When tetragonal Al₂SnFe₃ (P4/mmm, No. 123) is calculated with vdW-DF-cx (remark: doubtful: the cell isn't fully relaxed), the cell volume per atom is 13 A^3/atom.
When LaFe4Sb12 (Im-3) is calculated with r2SCAN meta-GGA, the calculated electronic band gap is 0.0 eV. In experiments on it, the band gap is 0 eV (a metal, no gap).
We ran r2SCAN+rVV10 on the (102) face of tetragonal InZn₂LiTe₄ (I-42m, No. 121) and found that its surface ionization potential is 5.5 eV.
We ran r2SCAN + spin-orbit coupling on LiSr2Ge3 (Fmmm) (remark: The undoped crystal's own electrons and holes change the coefficient by 10 μV/K or more up to 10²⁰ per cm³ at 300 K, up to 10²¹ at 600 K and up to 10²¹ at 900 K, and the second set's often at heavier doping and lower temperature too. Those values, of which some even have their sign reversed, hang on the overlap, and on giving electrons and holes the same relaxation time. r2SCAN can close a real gap. HSE06 gives these bands no gap) and found that its Seebeck coefficient at zero doping and T = 300 K is -7 μV K⁻¹, its Seebeck coefficient at zero doping and T = 600 K is -19 μV K⁻¹ and its Seebeck coefficient at zero doping and T = 900 K is -28 μV K⁻¹.